Calculated properties

Q: What does HSE06 hybrid DFT give for Li2Be3Te4 (P-4m2)?
A: The theoretical band gap E_g is 2.34 eV.

Q: What does CHGNet 0.3.0 (machine-learned potential) give for hexagonal zinc sulfide?
A: The V/N is 20.3 Å^3/atom.
In the lab, it shows a volume of 19.81 Å³/atom (diffraction).

Q: What does r2SCAN+U give for Be2WMoO8 (P3221)?
A: The V/N is 14.3 Å^3/atom.

Task: estimate the r2SCAN+D4 result for Lu(OH)3·H2O (P1).
Answer: theoretical minimum direct band gap 4.77 eV